DFT results

WO$_{2}$(TeO$_{3}$) (#9) by r²SCAN -> elastic constant (C11) 60.2 GPa, elastic constant (C12) 22.9 GPa, elastic constant (C13) 50.6 GPa, elastic constant (C22) 113 GPa, elastic constant (C23) 10.9 GPa, elastic constant (C33) 153 GPa
ScNi4Sn6 (I-42m) by r²SCAN -> field gradient Vzz (Sc) 0.26 ×10²¹ V/m², field gradient's asymmetry (Sc) 0.00, quadrupole coupling size (Sc) 1.39 MHz, highest NQR line (Sc) 0.297 MHz, field gradient Vzz (Ni) -2.36 ×10²¹ V/m², field gradient's asymmetry (Ni) 0.18
Yb$_{3}$Ni$_{6}$Si$_{2}$ (#229) by r²SCAN -> electrons outside the atoms per formula unit 0.10
Fe4Rh3Pd (P4/mmm) by r²SCAN -> resistivity times mean free path along worst axis 13.8 ×10⁻¹⁶ Ω m², spin polarisation of current 63 %
TiSiS (#129) by r²SCAN -> field gradient Vzz (S) -1.68 ×10²¹ V/m², field gradient's asymmetry (S) 0.00, quadrupole coupling size (S) 2.82 MHz, highest NQR line (S) 1.41 MHz
PbCd$_{3}$Se$_{3}$Te (#25), (010)-plane biaxial strain: -3% by r2SCAN+rVV10 -> energy relative to the unstrained cell 7.160 meV/atom, mean in-plane stress, positive in tension -1.103 GPa
PbFCl-type lanthanum fluorosulfide by an optimally tuned hybrid (PBE-based) -> tuned share of exact exchange at short range 28.5 %, spread of the Wannier function that it's tuned on 3.26 Å²
Zr2Fe3Ni (R-3m) by r²SCAN -> formation energy -0.2 eV/atom
ordered inverse spinel magnesium gallate (110) (#91), top layer half a layer of Ga, then MgGaO$_{4}$ and Ga by r²SCAN -> filled surface states above valence top 0.66 eV, tensile surface stress averaged over directions -0.6 N/m
Ba$_{5}$Sb$_{4}$ (#64), V$_{\mathrm{Sb}}$ defect, at (0, 0.11, 0.61), Wyckoff 8f, defect E$_{form}$ minimized over allowed chemical potentials by r2SCAN+rVV10 with HSE06 band edges (remark: further charges may be stable) -> formation energy with Fermi level at valence band top (charge +1) 0.34 eV, formation energy with Fermi level at valence band top (charge 0) 0.69 eV
RbBiO2 (C2/c), at 300 K by r²SCAN -> cubic forces at classical thermal displacements percent of harmonic 21, four phonon percent of heat carrying phonons scattering 11, tunnelling percent of conductivity 7
Sr$_{2}$Ru$_{3}$O$_{8}$ (31$\bar{1}$) (#12) by r²SCAN -> surface energy 0.9 J/m2
Ti$_{4}$VMo$_{3}$C$_{4}$ (#160) by r²SCAN -> density 6.407 g/cm³, mean distance to the nearest neighbour 2.073 Å, lattice constant a 5.909 Å, lattice constant c 14.87 Å, mean distance from the V site to its 3 nearest neighbours 2.018 Å
Mn2NbGa (P4/mmm) by r²SCAN -> unscreened plasma energy of free electrons 2.82 eV, least unscreened plasma energy over polarisations 1.52 eV, lowest plasmon 18.53 eV, sunlight absorbed by an opaque piece 47 %, daylight through a 10 nm film 19 %, width of hyperbolic range 0.00 eV
Si$_{0.7}$Ba$_{0.2}$La$_{0.1}$O$_{1.36}$N$_{0.26}$ glass by r2SCAN+rVV10 (remark: a learned potential made the glass) -> harmonic heat capacity (100 K) 0.206 J/(g K), harmonic heat capacity (150 K) 0.300 J/(g K), harmonic heat capacity (200 K) 0.376 J/(g K), harmonic heat capacity (250 K) 0.439 J/(g K), harmonic heat capacity (300 K) 0.491 J/(g K), harmonic heat capacity (400 K) 0.568 J/(g K)
FeNi$_{2}$ (#63) by PBEsol -> net magnetic moment 1.3 μB/atom; vs experiment: FeNi2 (alloy, Fm-3m): saturation moment per atom = 1.444 μB (2 K, SQUID)